Simulation summary

compound	space group	functional	volume magnetization μ_0M [T]	spin polarization at the Fermi level [%]	measured
C14 Fe2Hf	P6_3/mmc	r2SCAN	0.98	15	Fe2Hf (Fd-3m): saturation moment per atom 1.12 μB (4.2 K, saturation magnetization)